Computed values

compound & symmetry & system & functional & remark & result & experiment \\
\hline
C12H14N2O2S4 & P21/c & - & r²SCAN+rVV10 shifted to the HSE06 gap & - & refractive index in the long-wavelength limit 2.07; electronic part of the relative permittivity (ε$_{el}$) 4.28; RI at 589 nm 2.88; double refraction at long wavelengths 0.846; birefringence value (Δn) at λ = 589 nm 2.486; photon energy at which the direct absorption coefficient reaches 1 μm⁻¹ 2.05 eV & - \\
Ga$_{5}$Zn$_{3}$Ca$_{2}$ & Ibam & - & DFT-r2SCAN & - & Ca 3d projected DOS at the Fermi level (states/eV per Ca atom) 0.26; Zn 3d projected DOS at the Fermi level (states/eV per Zn atom) 0.012; Ga 4s projected DOS at the Fermi level (states/eV per Ga atom) 0.034; Ga 4p projected DOS at the Fermi level (states/eV per Ga atom) 0.32 & - \\
TiBa$_{2}$S$_{4}$ & Pnma & - & TASK & - & computed smallest vertical gap minus fundamental gap at the TASK level 0.01 eV & - \\
OsCu$_{2}$KBr$_{8}$ & P-1 & - & r²SCAN+rVV10 & - & effective electron mass at 3° to the [111] direction 0.99 m0; conduction-band effective mass at 17° to the b direction 1.7 m0 & - \\
Ga$_{2}$Te$_{3}$ & I4$_{1}$md & mobile holes (h⁺) & HSE06 with spin–orbit coupling & - & peak thermoelectric power factor per relaxation time at room temperature 4.0 ×10¹⁰ W/(m K² s); peak thermoelectric power factor per relaxation time at 600 K 14 ×10¹⁰ W/(m K² s); peak thermoelectric power factor per relaxation time at 900 K 25 ×10¹⁰ W/(m K² s) & - \\
Th2Tl3 & P4/m & - & Meep, on r²SCAN & - & wire-grid ER (365 nm) 24.3 dB; wire grid polariser transmission at 365 nm 66 % & - \\
Pd$_{2}$NiTe$_{4}$ & C2/m & - & DFT-r2SCAN & metallic, and in good metals electrons carry most of the heat & B/G ratio 3.01; longitudinal sound velocity 3.81 km/s; speed of sound (transverse waves) 1.83 km/s; average elastic wave velocity v$_{m}$ 2.06 km/s; θ$_{D}$ 218 K; minimum phonon thermal conductivity 0.52 W/(m·K) & - \\
RbPb2CeCl8 & P2/m & - & r²SCAN+U & - & NN Ce–Cl separation 2.76 Å; NN Pb–Cl separation 2.82 Å; NN Rb–Cl separation 3.18 Å & - \\
BiGa2RuO8 & Cmmm & - & DFT-r2SCAN & - & NN Ru–O separation 1.90 Å; NN Ga–O separation 1.95 Å; NN Bi–O separation 2.06 Å & - \\
ZnCu$_{4}$Zr & F-43m & neutral vacancy on the copper sublattice (V$_{Cu}$), 24 atoms per supercell, pure elements as reference & DFT-HSE06 & doubtful: it includes the strain energy of another functional's geometry & formation energy E$_{f}$ 1.1 eV & - \\
HgKSb & P6$_{3}$/mmc & negative charge carriers (e⁻) & HSE06 with spin–orbit coupling & - & S (900 K, doping 1e+18 cm⁻³) -136 uV/K; S (900 K, doping 1e+19 cm⁻³) -179 uV/K; S (900 K, doping 1e+20 cm⁻³) -105 uV/K & - \\
Hf5Ge3 on Ge(110) & - & - & DFT-r2SCAN & - & interfacial energy γ 0.67 J/m² & - \\
Nb$_{2}$Se (100) & C2/m & top layer Se, then 2 Nb & DFT-r2SCAN & - & WF 3.9 eV & - \\
AlPd$_{6}$V & P4/mmm & - & DFT-PBEsol & - & computed E$_{gap}$ 0.0 eV & - \\
AuCeGe & P6$_{3}$mc & biaxially strained by -2.4% in the (11-20) plane, cell otherwise fixed & DFT-PBEsol & - & near-E$_{F}$ spin polarization 82.05 %; maximum atom-resolved spin moment 0.772 Bohr magnetons; average in-plane stress (tensile positive) -5.668 GPa & unstrained AuCeGe (P63mc): ordered moment = 1.1 μB (for Ce, neutron powder diffraction) \\
FeNi$_{4}$S$_{4}$ & I-42m & - & DFT-r2SCAN & - & formation energy -0.4 eV per atom & - \\
KS$_{2}$O$_{3}$ & Cc & nitrogen replacing oxygen (N$_{O}$), lattice site 4a (0.12 0.06 0.44), growth environment most favourable for its incorporation & r²SCAN with HSE06 band edges & - & defect formation energy with E$_{F}$ halfway between the VBM and CBM 3.52 eV & - \\
Ga$_{2}$Ag$_{3}$Sr & P6/mmm & - & DFT-r2SCAN & - & computed E$_{gap}$ 0.0 eV & - \\
Zn$_{2}$Cu$_{2}$Ca$_{3}$P$_{4}$ & P-3m1 & - & r²SCAN with spin–orbit coupling & The undoped crystal's own electrons and holes change the coefficient by 10 μV/K or more up to 10¹⁸ per cm³ at 300 K, up to 10¹⁹ at 600 K and up to 10²⁰ at 900 K, and the second set's often at heavier doping and lower temperature too. Those values hang on the gap, and on giving electrons and holes the same relaxation time. r2SCAN usually makes a gap too narrow. HSE06 gives these bands a gap of 0.64 eV & intrinsic carrier concentration at room temperature 8.1e+17 cm⁻³; intrinsic carrier concentration at 600 K 1.2e+19 cm⁻³; intrinsic carrier concentration at 900 K 4e+19 cm⁻³ & - \\
ordered Mg$_{0.5}$Hg$_{0.5}$Te & Pmn2$_{1}$ & - & HISS & - & computed E$_{g}$^dir 1.466 eV & - \\
Np$_{3}$PaRb$_{4}$S$_{8}$ & R-3m & - & r²SCAN+rVV10 & - & DOS at E$_{F}$ with SOC 0.46 per eV per atom & - \\
Ru$_{2}$VTi$_{3}$ & P4/mmm & - & DFT-r2SCAN & - & EFG tensor eigenvalue V$_{zz}$ for V 3.58 ×10²¹ V/m²; V quadrupolar asymmetry parameter η$_{Q}$ 0.00; absolute value of the nuclear quadrupole coupling constant of vanadium 4.50 MHz; highest pure quadrupole resonance frequency of vanadium 0.965 MHz; EFG tensor eigenvalue V$_{zz}$ for Ru -2.29 ×10²¹ V/m²; Ru quadrupolar asymmetry parameter η$_{Q}$ 0.00 & - \\
Mg2V2O7 & P-1 & - & GW (G0W0@r²SCAN) & - & computed E$_{gap}$ 5.0 eV & - \\
Y$_{2}$O$_{2}$Se & P-3m1 & -3% [11-20] uniaxial strain & DFT-r2SCAN & - & lowest Γ-point phonon frequency excluding acoustic modes (imaginary reported as negative) 137.7 cm^-1; κ$_{l}$,avg (300 K) 16.29 W/(m·K); lattice thermal conductivity κ$_{⊥}$ (normal to c) at room temperature 17.37 W/(m·K); c-axis component of the lattice thermal conductivity tensor at room temperature 14.13 W/(m·K); average lattice thermal conductivity of the isotopically pure crystal at room temperature 17.06 W/(m·K) & - \\
La$_{2}$SiP & Cmcm & - & r²SCAN+rVV10 & - & wavelength of the dip in reflectivity 480 nm; reflectivity at the bottom of the spectral dip 34 % & - \\
IrBaO$_{2}$ & Cmcm & ε$_{biax}$ = +1% in the (010) plane & rVV10+SOC & - & DOS near E$_{F}$ (about ±0.2 eV) 0.416 states/eV per atom & - \\
tetradymite-type Bi$_{2}$Te$_{2}$Se & R-3m & nitrogen replacing selenium (N$_{Se}$) & r²SCAN+rVV10 with HSE06 band edges & - & E(0/-1) - E$_{VBM}$ 0.00 eV; E$_{CBM}$ - E(0/-1) 0.70 eV & - \\
CuP$_{3}$O$_{8}$ & C2/m & - & DFT-r2SCAN & - & average volume per atom 12 Å³/atom & - \\
GaZr$_{2}$C & R-3m & - & DFT-r2SCAN & - & C$_{11}$ 285 GPa; C$_{12}$ 68.3 GPa; C$_{13}$ 73.4 GPa; C$_{33}$ 214 GPa; C$_{44}$ 82.1 GPa; C$_{14}$ 37.5 GPa & - \\
SnCuO$_{2}$ & Imma & - & HSEsol & not the ground state & total magnetic moment per atom 0.2 μB per atom & - \\
SnSc & I4$_{1}$/amd & - & DFT-r2SCAN & - & interband ε$_{2}$ at 3 eV 20; interband ε$_{2}$ at 5 eV 9.3 & - \\
Ru2SbAs3 & Pm & electrons & r²SCAN with spin–orbit coupling & The undoped crystal's own electrons and holes change the coefficient by 10 μV/K or more up to 10¹⁸ per cm³ at 300 K, up to 10¹⁹ at 600 K and up to 10²⁰ at 900 K, and the second set's often at heavier doping and lower temperature too. Those values, of which some even have their sign reversed, hang on the gap, and on giving electrons and holes the same relaxation time. r2SCAN usually makes a gap too narrow. HSE06 gives these bands a gap of 0.64 eV & S (300 K, doping 1e+18 cm⁻³) -525 uV/K; S (300 K, doping 1e+19 cm⁻³) -343 uV/K; S (300 K, doping 1e+20 cm⁻³) -163 uV/K; S (300 K, doping 1e+21 cm⁻³) -59 uV/K & - \\